Calculated properties

magnesium tungstate in Cmcm, no. 63 was studied in PET-OMAD-S (machine-learned potential), where its cell volume per atom equals 13 Å³/atom. Experimentally, MgWO4 (P2/c) has a volume of 11.00 Å³/atom (diffraction).
Within r2SCAN+rVV10, CsGe in C2/c, no. 15 is found to have a cell volume per atom of 39 Å³/atom. In experiments on CsGe (P-43n), the volume is 39.77 Å³/atom (296 K, diffraction).
Within r2SCAN+rVV10, Sr3AsI3 in P21/m, no. 11 is found to have a cell volume per atom of 39 Å³/atom.
molybdenum monoboride in I41/amd, no. 141 (+1.6% biaxial strain in the (100) plane) was studied in r2SCAN, where its cell volume per atom equals 11 Å³/atom. In the lab, unstrained MoB (I41/amd) shows a volume of 10.23 Å³/atom (diffraction).
Mg4La2AuAg in Amm2, no. 38 (+1.2% biaxial strain in the (010) plane) was studied in PBEsol, where its cell volume per atom equals 24 Å³/atom.
La5AgAu4 in P4/mmm, no. 123 was studied in r2SCAN, where its cell volume per atom equals 27 Å³/atom.
EuSbO4 in P21/c, no. 14 was studied in r2SCAN+rVV10, where its cell volume per atom equals 13 Å³/atom.
Within HSE06, Ga2AlN3 in Imm2 is found to have a cell volume per atom of 11 Å³/atom.
PdPtSb2 in P-3m1, no. 164 was studied in r2SCAN, where its cell volume per atom equals 21 Å³/atom.
Sr8Ag2N in C2/m, no. 12 was studied in r2SCAN+rVV10, where its cell volume per atom equals 40 Å³/atom.
Within r2SCAN, VMoCo6 in P4/mmm, no. 123 is found to have a cell volume per atom of 11 Å³/atom.
Within r2SCAN+rVV10, TlCaPuBr6 in P-31c is found to have a cell volume per atom of 37 Å³/atom.
Within r2SCAN, LaNbGe in I4/mmm, no. 139 is found to have a cell volume per atom of 24 Å³/atom.
Within PBEsol, MnFe2Si in Fm-3m, no. 225 (+1% biaxial strain in the (001) plane) is found to have a cell volume per atom of 11 Å³/atom. When unstrained MnFe2Si (Fm-3m) is measured, the volume is 10.92 Å³/atom (diffraction).
Ta3W2 in R-3m, no. 166 was studied in LDA, where its cell volume per atom equals 16 Å³/atom.
HfZr2C3 in P-3m1, no. 164 was studied in r2SCAN, where its cell volume per atom equals 13 Å³/atom.
LaPd2PtSi in P4mm, no. 99 was studied in r2SCAN, where its cell volume per atom equals 19 Å³/atom.
Within r2SCAN, Li8Hg2In in R-3m, no. 166 is found to have a cell volume per atom of 18 Å³/atom.
Within r2SCAN, Mg2Zn3S4Te in R3m is found to have a cell volume per atom of 23 Å³/atom.
Nb4Pt in R-3m, no. 166 was studied in PET-OMat-S (machine-learned potential), where its cell volume per atom equals 18 Å³/atom.
Within r2SCAN+rVV10, PdIn2GeTe5 in P1, no. 1 is found to have a cell volume per atom of 30 Å³/atom.
Within optB86b-vdW, HfTa2Te6 in C2/m is found to have a cell volume per atom of 28 Å³/atom.
LaAlS3 in R-3c, no. 167 was studied in PBEsol, where its cell volume per atom equals 20 Å³/atom.
Within r2SCAN, Ti3V3Ga2 in Pmm2 is found to have a cell volume per atom of 15 Å³/atom.